Computed values

crystal	symmetry	system	theory	result	experiment
Cs6PdPt2	P-62m	-	PBE	V/N 43.1 Å^3/atom	-
BaMn2H6	P6/mmm	-	r2SCAN	formation energy per atom -0.34 eV/atom	-
NaInGeO4(010) surface	Pnma	-	r²SCAN+rVV10	surface ionization energy (IE) calculated with a semilocal XC functional 6.82 eV; surface EA (semi-local DFT) 3.83 eV	-
cubic ReO3	-	(111) plane strained biaxially by -2%	PBEsol	V/N 12.9 Å^3/atom	unstrained ReO3 (Pm-3m): volume = 13.02 Å³/atom (diffraction)
SrCaS2	P4/mmm	-	PBEsol	density 3.240 g/cc; mean nearest-neighbour (NN) spacing 2.907 Å; mean interatomic distance between strontium and its 6 nearest neighbouring atoms 2.908 Å; mean interatomic distance between calcium and its 6 nearest neighbouring atoms 2.908 Å	-
HfSTe	C2/m	-	r²SCAN+rVV10	density of electronic states g(E) within roughly 0.4 eV on either side of the Fermi level 0.131 states/eV per atom	-
PrRuC2	Amm2	-	PBEsol	full-QHA αV/3 at 300 K (PBEsol) 6.6 10⁻⁶/K; magnitude of the average linear CTE at 300 K from PBEsol 6.4 10⁻⁶/K	-
Tl2TeCl6	R-3	-	r²SCAN+rVV10	V/N 27.9 Å^3/atom	Tl2TeCl6 (Fm-3m): volume = 28.68 Å³/atom (diffraction)
ordered Zr0.5Hf0.5O2	I41/a	keeping the ZrGeO4 lattice	PBEsol	computed minimum vertical band gap 4.351 eV	-
ZnSO4	Pc	-	PBE	density 2.84 g/cc; decomposition energy ΔEd (compound minus competing phases) -60 meV atom⁻¹; atomisation energy per atom 4.18 eV/atom	ZnSO4 (Pnma): cohesive energy = 2389 kJ/mol, or 4.1267 eV per atom (standard enthalpy of atomisation at 298 K); ZnSO4 (orthorhombic, Pnma): density = 3.8 g/cm³ (298 K)
CaAl2O4	P21/c	-	HSE06	computed lowest direct bandgap 6.27 eV; density 2.98 g/cc	density = 2945 kg/m³, or 2.945 g/cm³ (X-ray)
Li5AlO4	Pmmn	-	r2SCAN	density 2.26 g/cc; decomposition energy ΔEd (compound minus competing phases) 5 meV atom⁻¹; atomisation energy per atom 4.67 eV/atom	Li5AlO4 (phase not stated): density = 2.22 g/cm³
orthorhombic Cu3Ge	-	-	r2SCAN	magnetic moment per atom 0.00 μ_B/atom	-
SrLi2Si2	I4/mmm	-	PBE	minimum optical phonon frequency ω_min at the Γ point (imaginary modes negative) 126.5 1/cm	-
hexagonal diamond Si	-	-	PBE	ΘD (elastic) 626.8 K	Si (Fd-3m): Debye temperature = 649 K (0 K, from elastic constants)
Y2GeI2	P-3m1	-	r²SCAN+rVV10	electron DOS mass 1.18 m0; m*e along the lightest axis 0.26 m0; heaviest principal electron mass 1.35 m0; interband spacing to the next-higher band at the electron band edge 2.61 eV; DOS effective mass md* for holes 1.98 m0; smallest principal effective mass of holes 0.66 m0	-
ZrCl3	Pmmn	-	PBE0	magnetic moment per atom 0.00 μ_B/atom	-
SiC	P3m1	(0001) plane strained biaxially by +0.75%	r²SCAN+D4	V/N 10.8 Å^3/atom	unstrained SiC (51-layer polytype, R3m): volume = 10.34 Å³/atom (diffraction)
VTaNbC3(010) surface	Imm2	film 6.6 angstroms in thickness	PBE	electron work function 3.69 eV	-
SrFeScO4	P21/m	-	r²SCAN+U+rVV10	density 4.39 g/cc	-
Rb2PdC2	P-31m	-	r2SCAN	V/N 26.6 Å^3/atom	Rb2PdC2 (P-3m1): volume = 26.30 Å³/atom (diffraction)
PbZrBr2	P-3m1	-	r²SCAN+rVV10	minimum principal-axis plasma energy ħω_p,min 0.01 eV; fraction of incident solar radiation absorbed by a flat surface 50 %; plasmonic figure of merit −ε′/ε″ at 1550 nm 2.11; reflectance at 1550 nm 72 %; difference in reflectivity between polarization directions at a wavelength of 1550 nm 56 points	-
WOCl3	C2	-	r²SCAN+U+rVV10	density 4.01 g/cc	-
ScPd2Ga	Fm-3m	-	LDA	density of electronic states g(E) within roughly 0.2 eV on either side of the Fermi level 0.475 states/eV per atom; Fermi-surface average of vF 6.260 10⁵ m/s	-
SrAu4Cd2	I4/mmm	-	linear response in PBEsol	λ 0.30	-
IrAgCu2	P4/mmm	-	r2SCAN	ρλ along the c-axis 7.779 10⁻¹⁶ Ω m²	-
KGaGe2S6	P1	-	r²SCAN+rVV10	magnetic moment per atom 0.00 μ_B/atom	-
KAuO	I4/mmm	-	rev-vdW-DF2	formation energy per atom -0.94 eV/atom	-
YAuGe	Imm2	-	r2SCAN	density 9.55 g/cc; decomposition energy ΔEd (compound minus competing phases) 45 meV atom⁻¹; atomisation energy per atom 4.68 eV/atom; density of states at the Fermi energy 0.47 per eV per atom	-
CaNb2As2P	P-3m1	-	PBE	magnetic moment per atom 0.00 μ_B/atom	-
Na3Ag2Cu(CN)6	C2/m	-	r2SCAN	magnetic moment per atom 0.00 μ_B/atom	-
ordered AlP0.5Sb0.5	P-4m2	uniaxial strain ε = +2.4% along [110]	PBEsol	minimum optical phonon frequency ω_min at the Γ point (imaginary modes negative) 90.35 1/cm; mean κ_lat (T = 300 K) 32.64 W/m-K; in-plane (⊥ c) lattice thermal conductivity at 300 K 36.66 W/m-K; lattice thermal conductivity in the c direction at 300 K 24.60 W/m-K; directionally averaged lattice thermal conductivity at 300 K without isotope scattering 33.47 W/m-K	-